DFT results

[DFT (r2SCAN)] Zn6SeS5 [P31m, No. 157]: ε∞ (isotropic average) = 5.542, static refractive index n(0) averaged over directions = 2.354, optical anisotropy Δn (ne − no) = 0.025
[DFT (PBEsol)] Rb2CaBrClI2 [Immm, No. 71]: ε∞ (isotropic average) = 3.062, static refractive index n(0) averaged over directions = 1.750
[DFT (PBEsol)] Li2Ba2PAs [P-6m2, No. 187] (remark: doubtful): ε∞ (isotropic average) = 9.469, mean κ_lat (T = 300 K) = 2.057 W/m·K, κph(300 K) perpendicular to the c axis = 2.176 W/m·K, mean phonon thermal conductivity κph at 300 K, excluding phonon-isotope scattering = 2.067 W/m·K, static refractive index n(0) averaged over directions = 3.077
[r²SCAN+D3(BJ)] MgZn7O8 [P3m1], -1.5% biaxial strain in the (0001) plane: ε∞ (isotropic average) = 4.049, static refractive index n(0) averaged over directions = 2.012
[DFT (PBEsol)] KYSe2 [C2/m, No. 12] (remark: doubtful: it relaxed to a cell whose proportions differ from the given one's by over 8%): ε∞ (isotropic average) = 5.591, static refractive index n(0) averaged over directions = 2.365
[DFT (r2SCAN)] ZnAl2Se2S2 [P2, No. 3]: ε∞ (isotropic average) = 5.234, static refractive index n(0) averaged over directions = 2.288
[DFT (r2SCAN)] Ba2La2O2S3 [C2/m, No. 12]: ε∞ (isotropic average) = 4.582, static refractive index n(0) averaged over directions = 2.140
[r²SCAN+D3(BJ)-ATM] indium sesquioxide [C2/m, No. 12]: ε∞ (isotropic average) = 4.853, static refractive index n(0) averaged over directions = 2.203; vs observed: In2O3 (Ia-3): electronic permittivity 4.08 (single crystal); In2O3 (cubic, Tl2O3 type, Ia-3): refractive index 2.08 (at 589.3 nm)
[r²SCAN+D4] Cs2Cu2Cl2IBr [Amm2]: ε∞ (isotropic average) = 3.560, static refractive index n(0) averaged over directions = 1.887
[DFT (PBEsol)] Sr2CdO3 [I4/mmm, No. 139], under 8 GPa: ε∞ (isotropic average) = 4.739, static refractive index n(0) averaged over directions = 2.177, optical anisotropy Δn (ne − no) = 0.010
[DFT (LDA)] MgH4O2Br2 [C2/m, No. 12]: ε∞ (isotropic average) = 2.682, static refractive index n(0) averaged over directions = 1.638
[DFT (r2SCAN)] NaBa2AgBr6 [R3, No. 146]: ε∞ (isotropic average) = 3.126, static refractive index n(0) averaged over directions = 1.768, optical anisotropy Δn (ne − no) = -0.022
[AK13] RaCaSe2 [R-3m]: ε∞ (isotropic average) = 4.386, static refractive index n(0) averaged over directions = 2.094, optical anisotropy Δn (ne − no) = 0.025
[SOGGA] SrSnN2 [I-42d, No. 122] (remark: doubtful): ε∞ (isotropic average) = 6.654, static refractive index n(0) averaged over directions = 2.579
[DFT (PBEsol)] Rb2Na2HfS4 [C222]: ε∞ (isotropic average) = 3.197, static refractive index n(0) averaged over directions = 1.788
[HLE16] Ag2TlPO4 [I-42m, No. 121]: ε∞ (isotropic average) = 3.192, static refractive index n(0) averaged over directions = 1.787
[DFT (r2SCAN)] ScSb2InO6 [R3, No. 146] (remark: doubtful): ε∞ (isotropic average) = 4.209, static refractive index n(0) averaged over directions = 2.052, optical anisotropy Δn (ne − no) = -0.089
[DFT (r2SCAN)] Ca8N2P2TeSe [Amm2]: ε∞ (isotropic average) = 6.593, static refractive index n(0) averaged over directions = 2.568
[DFT (PBEsol)] lanthanum oxysulphide [Pnnm, No. 58]: ε∞ (isotropic average) = 5.815, static refractive index n(0) averaged over directions = 2.412; vs observed: La2O2S (P-3m1): electronic permittivity 4.67; La2O2S (hexagonal, P-3m1): refractive index 2.2 (single crystal)
[DFT (PBEsol)] RbVCl6 [R-3, No. 148] (remark: doubtful): ε∞ (isotropic average) = 5.813, static refractive index n(0) averaged over directions = 2.411
[r²SCAN+D3(BJ)-ATM] BaAl2SiSe6 [P1, No. 1]: ε∞ (isotropic average) = 5.450, static refractive index n(0) averaged over directions = 2.335
[DFT (PBEsol)] CsKCdO2 [C2/m, No. 12] (remark: doubtful): ε∞ (isotropic average) = 4.010, static refractive index n(0) averaged over directions = 2.002
[PBEsol+D3(BJ)] BeCu2Br4 [I-42m]: ε∞ (isotropic average) = 4.415, static refractive index n(0) averaged over directions = 2.101, optical anisotropy Δn (ne − no) = -0.016
[AM05] AgAlGeO4 [I-4, No. 82]: ε∞ (isotropic average) = 3.243, static refractive index n(0) averaged over directions = 1.801, optical anisotropy Δn (ne − no) = -0.002